Computed values

| Formula | Space group | Method | Compression modulus [GPa] | experimental value |
|---|---|---|---|---|
| rhombohedral Y₈AsP₄S₃ | R3̄m | r2SCAN meta-GGA | 91 | - |
| Mn3Ir4 | R3 | r2SCAN meta-GGA | 216 | - |
| tetragonal Al₃PdLa | I4mm | r2SCAN meta-GGA | 90 | - |
| TiNbGe4 | F222 | r2SCAN+rVV10 | 140 | - |
| tetragonal Ir₆CrMo | P4/mmm | MACE-MPA-0 (machine-learned potential) | 344 | - |
| orthorhombic Ga₂AuAgBa | Imm2 | r2SCAN meta-GGA | 62 | - |
| L12 AuCu₃ | Pm3̄m | r2SCAN+rVV10 | 170 | bulk modulus = 152 GPa |
| V13Rh3 | Amm2 | r2SCAN meta-GGA | 220 | - |
| triclinic C₁₁H₁₇NO₃ | P1 | r2SCAN+rVV10 | 11 | - |
| hexagonal SrC₁₈ | P6̄2m | r2SCAN+rVV10 | 149 | - |
| orthorhombic NiO₂F | C222₁ | DFT (PBEsol) | 100 | - |
| cubic SrBa₈B₆N₁₂ | Pm3̄m | r2SCAN meta-GGA | 68 | - |